Simulation summary

| compound | space group | case | method | remark | result | measured |
|---|---|---|---|---|---|---|
| ordered Si0.75Ge0.25O2 | P2 | - | r²SCAN | - | mean high-frequency relative permittivity 3.495; n_avg (long-wavelength limit, mean over directions) 1.869 | - |
| Cu2ScAlO4 | R-3m | (1,1) superlattice | PBEsol | - | mean high-frequency relative permittivity 5.905; strong-absorption onset (α = 10 μm⁻¹) 2.278 eV; optical reflectance for 589 nm light 25.73 %; real part of the complex refractive index at 589 nm 3.054; optical constant k at λ = 589 nm 0.105; real part of the complex refractive index at 193 nm 1.712 | - |
| aluminium tantalate | Cmmm | - | r2SCAN+D3(BJ)-ATM | - | mean high-frequency relative permittivity 4.304; n_avg (long-wavelength limit, mean over directions) 2.075 | - |
| Mg4ZnCdO6 | C2/m | - | r²SCAN | - | mean high-frequency relative permittivity 3.611; n_avg (long-wavelength limit, mean over directions) 1.900 | - |
| Li2AcBSeS3 | Cm | - | AK13 | - | mean high-frequency relative permittivity 4.863; n_avg (long-wavelength limit, mean over directions) 2.205 | - |
| ordered LiI0.25Cl0.25Br0.5 | I-4 | - | HLE16 | - | mean high-frequency relative permittivity 2.334; n_avg (long-wavelength limit, mean over directions) 1.528; extraordinary minus ordinary refractive index -0.001 | - |
| ordered Cd0.6Zn0.4Te | I-4m2 | - | PBEsol | doubtful | mean high-frequency relative permittivity 9.329; Tr(κ_L)/3 at 300 K 4.701 W/(m K); κ_lat ⊥ c at 300 K 5.279 W/(m K); orientation-averaged phonon thermal conductivity at 300 K for isotopically pure material 4.785 W/(m K); n_avg (long-wavelength limit, mean over directions) 3.054 | - |
| ZnSiPSb | Cc | biaxial ε_∥ = +0.75%, (001) plane | r²SCAN | doubtful | mean high-frequency relative permittivity 12.27; n_avg (long-wavelength limit, mean over directions) 3.503 | - |
| YTeF | Pnma | in the unit cell of YSeF | r²SCAN | - | mean high-frequency relative permittivity 6.326; n_avg (long-wavelength limit, mean over directions) 2.515 | - |
| RbK3SeSO6 | P3m1 | - | r²SCAN | - | mean high-frequency relative permittivity 2.468; n_avg (long-wavelength limit, mean over directions) 1.571; extraordinary minus ordinary refractive index -0.044 | - |
| Ca4N2HI | R-3m | - | HLE16 | - | mean high-frequency relative permittivity 4.674; n_avg (long-wavelength limit, mean over directions) 2.162; extraordinary minus ordinary refractive index -0.105 | - |
| 2H-cuprous aluminate | - | - | PBEsol+D3(BJ) | - | mean high-frequency relative permittivity 5.677; n_avg (long-wavelength limit, mean over directions) 2.383; extraordinary minus ordinary refractive index -0.347 | CuAlO2 (R-3m): electronic permittivity = 3.6 (single crystal, along c, refractive index from interference fringes) |
| ordered AlP0.6Sb0.4 | I-4m2 | - | PBEsol | doubtful | mean high-frequency relative permittivity 9.944; Tr(κ_L)/3 at 300 K 18.46 W/(m K); κ_lat ⊥ c at 300 K 22.83 W/(m K); orientation-averaged phonon thermal conductivity at 300 K for isotopically pure material 18.58 W/(m K); n_avg (long-wavelength limit, mean over directions) 3.153 | - |
| magnesium indium selenide | I-4 | - | PBEsol | doubtful | mean high-frequency relative permittivity 7.063; n_avg (long-wavelength limit, mean over directions) 2.658 | - |
| ordered Mg0.2Hg0.2Zn0.6S | R3m | - | PBEsol | doubtful | mean high-frequency relative permittivity 6.353; n_avg (long-wavelength limit, mean over directions) 2.521 | - |
| LuNbS2O2 | C2 | - | PBEsol | doubtful | mean high-frequency relative permittivity 9.848; n_avg (long-wavelength limit, mean over directions) 3.138 | - |
| baddeleyite-type TaNO | - | biaxial ε_∥ = -0.8%, (010) plane | SG4 | - | mean high-frequency relative permittivity 8.893; n_avg (long-wavelength limit, mean over directions) 2.982 | - |
| YSc2InN4 | I4/mmm | - | PBEsol | doubtful | mean high-frequency relative permittivity 10.33; n_avg (long-wavelength limit, mean over directions) 3.214 | - |
| ZnInAlSe3Te | P1 | - | PBEsol | doubtful | mean high-frequency relative permittivity 8.172; n_avg (long-wavelength limit, mean over directions) 2.859 | - |
| ordered AuAl0.5Ga0.5S2 | I-4 | - | EV93 | doubtful | mean high-frequency relative permittivity 7.473; n_avg (long-wavelength limit, mean over directions) 2.734 | - |
| PbGe2Br6 | C2/m | - | r²SCAN | - | mean high-frequency relative permittivity 2.913; n_avg (long-wavelength limit, mean over directions) 1.707 | - |
| Ca2Cd2AsS2Cl | Imm2 | - | r2SCAN+D3(BJ)-ATM | doubtful | mean high-frequency relative permittivity 6.749; n_avg (long-wavelength limit, mean over directions) 2.598 | - |
| K3BAs2 | C2/c | - | PBEsol | - | mean high-frequency relative permittivity 4.862; n_avg (long-wavelength limit, mean over directions) 2.205 | - |
| ordered Mo0.75W0.25N2 | P-6m2 | - | PBEsol | - | mean high-frequency relative permittivity 14.74; n_avg (long-wavelength limit, mean over directions) 3.839 | - |